Calculated properties

Na2PbF6 (space group P42/mnm) by r²SCAN shifted to the HSE06 gap -> refractive index extrapolated to infinite wavelength 1.45, optical permittivity ε_opt 2.11, n(589 nm) 1.47, Δn (long-wavelength limit) 0.028, optical birefringence at 589 nm 0.029, Abbe number Vd 48
orthorhombic Ba₂AlSb₂ (space group Ibam) by r²SCAN+rVV10 -> elastic constant C44 9.9 GPa, elastic constant C55 13.0 GPa, elastic constant C66 11.3 GPa
orthorhombic Ca₂Ni₆Cu₃Ag (space group Imm2), -0.75% uniaxial strain parallel to [001] by r2SCAN -> largest Ca–ligand distance in the first coordination shell 3.269 Å, ⟨ε⊥⟩ 0.215 %
C6H4N2O4 (space group P21/c) by r²SCAN+rVV10 -> formation energy per atom -0.10 eV/atom; vs lab value: formation enthalpy = -38.01 kJ/mol (combustion calorimetry)